{"compound": "In4GeS4", "space_group": "Pa-3, #205", "method": "DFT-r2SCAN", "average phonon frequency of the In atoms [1/cm]": 118, "average phonon frequency of the Ge atoms [1/cm]": 175, "average phonon frequency of the S atoms [1/cm]": 240}
{"compound": "Mn-Co-Ni compound MnCoNi2", "space_group": "P4/mmm, #123", "method": "r2SCAN+SOC", "magnetocrystalline anisotropy K [MJ/m³]": 1.24, "magnetocrystalline anisotropy energy [meV per magnetic atom]": 0.088, "magnetocrystalline anisotropy field μ₀H_A [T]": 1.8, "κ (magnetic hardness)": 0.71, "theoretical maximum energy product [kJ/m³]": 611, "μ₀M_spin [T]": 1.75}
{"compound": "sodium palladium hydride (Na2PdH4)", "space_group": "I4/mmm, #139", "system": "300 K", "method": "DFT-r2SCAN", "third-order force as a percentage of the second-order force for classical thermal displacements": 23, "percentage contribution of four-phonon processes to the scattering of heat-carrying phonons": 14, "coherence contribution to lattice thermal conductivity in percent": 6}
{"compound": "SrAg2Te2", "space_group": "P-3m1", "method": "r2SCAN+rVV10 and r2SCAN", "⟨ħω_LO⟩ [meV]": 18}
{"compound": "NFO", "space_group": "P4122, #91", "system": "temperature: 300", "measured": "NiFe2O4 (Fd-3m): thermal conductivity 12.3 W/(m K) (polycrystal, 93.3% dense, 300 K, laser flash diffusivity)", "method": "Boltzmann equation in r2SCAN+U", "remark": "without scattering by spins", "κl,avg at room temperature from r²SCAN+U [W/mK]": 27.0, "smallest principal value of the lattice thermal conductivity tensor at room temperature from the Boltzmann transport equation with r²SCAN+U [W/mK]": 26.34, "ratio of maximum to minimum directional lattice thermal conductivity at room temperature from the Boltzmann transport equation with r2SCAN+U": 1.08}
{"compound": "La-Sc-Ag compound La6ScAg5", "space_group": "Cmmm, #65", "method": "DFT-r2SCAN", "L* value": 79, "color coordinate a*": -3, "yellowness (b*)": 8, "C* value in CIELAB color space": 9}
{"compound": "Hf-V-Pt compound Hf2V3Pt", "space_group": "R-3m, #166", "system": "[0001] axis strained uniaxially by -0.75%", "method": "r2SCAN+D3(BJ)", "electronic DOS in a window of about ±0.2 eV centered on the Fermi energy [states/eV per atom]": 0.775, "strain energy per atom [meV per atom]": 0.742, "uniaxial normal stress (compression negative) [GPa]": -1.866}
{"compound": "barium palladium silicide (Ba2Pd12Si7)", "space_group": "P-6, #174", "method": "DFT-HSE06", "calculated bandgap energy [eV]": 0.00}
{"compound": "KHTeOF4", "space_group": "P21, #4", "method": "DFT-r2SCAN", "wavenumber of the most intense infrared band [1/cm]": 3452, "intensity of the strongest IR band [km/mol]": 1410, "total infrared absorption intensity [km/mol]": 3435, "highest polar longitudinal optical phonon frequency [1/cm]": 3489}
{"compound": "terbium nickel antimonide (TbNiSb2)", "space_group": "P4/nmm, #129", "method": "DFT-r2SCAN", "resistivity × MFP, worst axis [×10⁻¹⁶ Ω m²]": 36.7}
{"compound": "Sc4InC2S", "space_group": "P-6m2", "system": "(11-20) surface, 5.0 Å film", "method": "DFT-HSE06", "electronic DOS in a window of about ±0.2 eV centered on the Fermi energy [states/eV per atom]": 0.227}
{"compound": "Ti-Nb-Pd-Al compound TiNbPdAl", "space_group": "P4mm, #99", "method": "DFT-r2SCAN", "free-carrier plasma energy without interband screening [eV]": 3.30, "lowest-energy plasmon [eV]": 12.71, "LSPR quality factor −ε′/ε″ (λ = 633 nm)": 0.11, "total solar absorptance of an opaque surface [%]": 40, "light transmittance τv of a 10 nm layer [%]": 22, "mean imaginary part of the interband dielectric function from 800 to 2500 nm": 48}
{"compound": "Co0.4Fe0.26B0.34 glass", "method": "DFT-r2SCAN", "remark": "a learned potential made the glass", "specific heat capacity in the harmonic approximation at 100 K [kJ/(kg K)]": 0.218, "specific heat capacity in the harmonic approximation at 150 K [kJ/(kg K)]": 0.327, "specific heat capacity in the harmonic approximation at 200 K [kJ/(kg K)]": 0.400, "specific heat capacity in the harmonic approximation at 250 K [kJ/(kg K)]": 0.450, "specific heat capacity in the harmonic approximation at room temperature [kJ/(kg K)]": 0.484, "specific heat capacity in the harmonic approximation at 400 K [kJ/(kg K)]": 0.526}
{"compound": "calcium uranium plutonium nitride (Ca3UPu2N6)", "space_group": "C2/m, #12", "method": "DFT-r2SCAN", "U local moment [Bohr magnetons]": 0.99, "Pu local moment [Bohr magnetons]": 4.01}
{"compound": "C36H34N4O4", "space_group": "P-1", "method": "r2SCAN+rVV10", "average volume per atom [Å3/atom]": 8.9}
{"compound": "Sc4AuAg2Cd", "space_group": "R-3m", "system": "+2% uniaxial strain along [0001]", "method": "DFT-HSE06", "calculated bandgap energy [eV]": 0.00}
{"compound": "scandium hafnium indium carbide (Sc2HfInC)", "space_group": "P4/mmm, #123", "system": "[110] axis strained uniaxially by +0.5%", "method": "DFT-r2SCAN", "lowest ω_opt(Γ) (< 0 if imaginary) [1/cm]": 121.7}
{"compound": "sodium calcium indium chloride (Na3CaIn3Cl8)", "space_group": "R-3m, #166", "method": "r2SCAN+rVV10", "energy above the hull (EAH) [meV per atom]": 51, "E_coh per atom [eV per atom]": 3.38, "mass density [g cm⁻³]": 2.96}
{"compound": "double perovskite NaLaFeWO6", "method": "r2SCAN+U", "largest local spin moment inside an integration sphere [Bohr magnetons]": 3.42, "energy difference E_non-AM − EAM between the most stable non-altermagnetic and altermagnetic orders [meV per magnetic atom]": -2.6}
{"compound": "ilvaite (CaFe3Si2O8(OH))", "space_group": "Pnma, #62", "measured": "density 4.1 g/cm³ (ilvaite)", "method": "r2SCAN+U", "energy above the hull (EAH) [meV per atom]": 0.0, "mass density [g cm⁻³]": 4.04}
{"compound": "indium aluminum oxide (In3AlO6)", "space_group": "R-3, #148", "system": "F on the O site, Wyckoff position 18f (0.02, 0.2, 0.4), at the chemical potential limit most favorable to the defect", "method": "r2SCAN with HSE06 band edges", "remark": "further charges may be stable", "formation energy (charge +1, Fermi level at VBM) [eV]": -2.77, "formation energy (charge 0, Fermi level at VBM) [eV]": 0.53}
{"compound": "RbTl4I5", "space_group": "Immm", "method": "r2SCAN+rVV10", "energy above the hull (EAH) [meV per atom]": 20, "E_coh per atom [eV per atom]": 2.65, "mass density [g cm⁻³]": 5.90, "spin-orbit-corrected formation energy per atom [eV per atom]": -0.831}
{"compound": "C13H13FO4", "space_group": "P21, #4", "method": "r2SCAN+rVV10", "energy above the hull (EAH) [meV per atom]": 269, "E_coh per atom [eV per atom]": 4.91, "mass density [g cm⁻³]": 1.57}
{"compound": "lanthanum iron palladium silicide (LaFePdSi2)", "space_group": "I-4m2, #119", "method": "DFT-r2SCAN", "ΔEf [eV per atom]": -0.72}